First-principles data

| compound | space group | system | experiment | method | result |
|---|---|---|---|---|---|
| HfTe | I41md, no. 109 | - | - | DFT-r2SCAN | lattice parameter a 3.789 Å; unit-cell parameter c 13.10 Å; mass density 10.81 g/cm³; average nearest-neighbour interatomic distance 2.891 Å; smallest first-neighbour distance of tellurium 2.891 Å; maximum first-shell bond length around tellurium 2.893 Å |
| TaNb3Ni2Si4 | Cm | - | - | DFT-r2SCAN | lattice parameter a 8.527 Å; b-axis length 5.032 Å; unit-cell parameter c 7.250 Å; mass density 8.131 g/cm³; average nearest-neighbour interatomic distance 2.412 Å; β (conventional cell) 115.2 ° |
| tetragonal Cr5Si3 | - | - | a = 9.17, c = 4.636 Å (tetragonal, X-ray diffraction) | optB86b-vdW | lattice parameter a 9.037 Å; unit-cell parameter c 4.557 Å |
| skutterudite PrRu4P12 | - | - | a = 8.049 Å (skutterudite) | vdW-DF3-opt2 | lattice parameter a 8.081 Å |
| UCd2O5 | C2/c, no. 15 | ε_biax = +2% in the (001) plane | - | DFT-r2SCAN | lattice parameter a 11.88 Å; unit-cell parameter c 7.920 Å; mass density 7.636 g/cm³; average nearest-neighbour interatomic distance 2.092 Å; smallest first-neighbour distance of cadmium 2.186 Å; out-of-plane strain normal to (001) -3.127 % |
| Al4BP4Sb | R3m, no. 160 | P = 3 GPa | - | DFT-r2SCAN | lattice parameter a 3.794 Å; unit-cell parameter c 47.41 Å; mass density 3.072 g/cm³; average nearest-neighbour interatomic distance 2.309 Å; mean bond length between the Al site and its 4 nearest neighbours 2.367 Å |
| CeGa | Cmcm, no. 63 | ε_biax = +2% in the (001) plane | CeGa (Cmcm): a = 4.473, b = 11.339, c = 4.201 Å (on the paper's own axes) | DFT-PBEsol | lattice parameter a 4.375 Å; b-axis length 11.25 Å; unit-cell parameter c 4.013 Å; mass density 7.059 g/cm³; average nearest-neighbour interatomic distance 2.829 Å; smallest first-neighbour distance of gallium 2.577 Å |
| Ba3NiO4 | R-3c, no. 167 | Cl substitutional on O (next to 6 Ba), sublattice concentration 1/16 | - | DFT-r2SCAN | lattice parameter a 7.944 Å; unit-cell parameter c 16.68 Å; average distance from the dopant site to its 6 nearest neighbors 3.000 Å; ΔV/V (per-atom volumes) 3.077 % |